When La2CoRu3 (R-3m) is calculated with r2SCAN, the volume is 18.4 Å³/atom.
When Y2Cu2SnSi (P-6m2) is calculated with r2SCAN, the volume is 20.3 Å³/atom.
We ran r2SCAN on ScRhZn2 (I4/mmm) and found that its volume is 15.2 Å³/atom.
In experiments on SbF3 (Ama2), the volume is 16.76 Å³/atom (diffraction). We ran r²SCAN+rVV10 on SbF3 (antimony trifluoride) (R-3) and found that its volume is 20.1 Å³/atom.